Simulation summary

At the PBEsol level, RbAgGaF5 [Pmmm] shows an E_form of -2.2 eV per atom. At the AMSET without the carriers' screening of phonons (r2SCAN's bands fitted to HSE06's, with spin-orbit coupling) level, SrZrN₂ [R3̄m, #166] shows a μ_p at 600 K from AMSET of 18 cm² V⁻¹ s⁻¹, a (S²σ)_max for hole doping (AMSET, T = 600 K) of 7.1 μW/(cm K²), a Seebeck coefficient calculated with AMSET at 600 K and a hole concentration of 10¹⁹ cm⁻³ of 332 uV/K, a peak p-type ZT at 600 K with an assumed lattice thermal conductivity of 0.31, a hole drift mobility along the second-best axis at T = 600 K from AMSET of 23 cm² V⁻¹ s⁻¹ and an intrinsic hole–polar-phonon scattering rate at 600 K of 151.8 per ps. According to r2SCAN+U, BaTb₂NiO₅ [Immm, #71] (T/K = 300) has a heat-carrier mean free path (median) of 9.7 nm, a median group speed of heat-conducting phonon modes of 2.6 km/s and a thermal-conductivity-weighted median phonon lifetime of 3.9 ps. At the r2SCAN with HSE06 band edges level, nitrogen on the oxygen site (NO) in Y₆SeO₁₂ [R3̄, #148] (18f (0.04, 0.18, 0.89), at equilibrium with the competing phases the host would decompose into) shows a formation energy E_f of the defect with charge +1 for a Fermi level at the top of the valence band of 3.65 eV, a formation energy E_f of the defect with charge 0 for a Fermi level at the top of the valence band of 4.99 eV and a formation energy E_f of the defect with charge -1 for a Fermi level at the top of the valence band of 7.13 eV. At the r2SCAN level, MgNi4Sb [F-43m] shows an optical dielectric constant (real part, 633 nm) of -5.6 and an optical dielectric constant (imaginary part, 633 nm) of 25. According to r2SCAN, Mo₂Rh₂Pt [C2/c, #15] has a reflectance at 450 nm of 65 %, a reflectance at 550 nm of 65 %, a reflectance at 633 nm of 65 % and a reflectance at 650 nm of 65 %. At the r2SCAN level, ordered Mg₀.₇₅Zn₀.₂₅O [I4/mmm, #139] shows a static ε_r of 12. As measured, Co2SiO4 (Pnma) has a = 10.302, b = 6.003, c = 4.782 Å (diffraction, on the paper's own axes). At the optB86b-vdW level, olivine cobalt orthosilicate shows a length of lattice vector a of 10.021 Å, a unit-cell parameter b of 5.910 Å and a c lattice constant of 4.852 Å. According to r2SCAN, TlCu₂MnS₄ [I4̄2m, #121] has a magnitude of C_Q(S) of 12.2 MHz and a position of the highest-frequency peak in the sulfur NQR spectrum of 6.10 MHz. According to r2SCAN with HSE06 band edges, nitrogen on the oxygen site (NO) in samarium iodate [P2₁/c, #14] (Wyckoff position 4e at (0.36, 0.66, 0.05), chemical potentials fixed by the host's decomposition products) has a defect formation energy at mid-gap of 4.86 eV. At the r2SCAN level, C54-titanium disilicide shows an optical dielectric constant (real part, 633 nm) of 6.9 and an optical dielectric constant (imaginary part, 633 nm) of 20. According to HSE06, Ag₂CaPbBr₆ [R3, #146] has a theoretical VBM–CBM gap of 3.8 eV.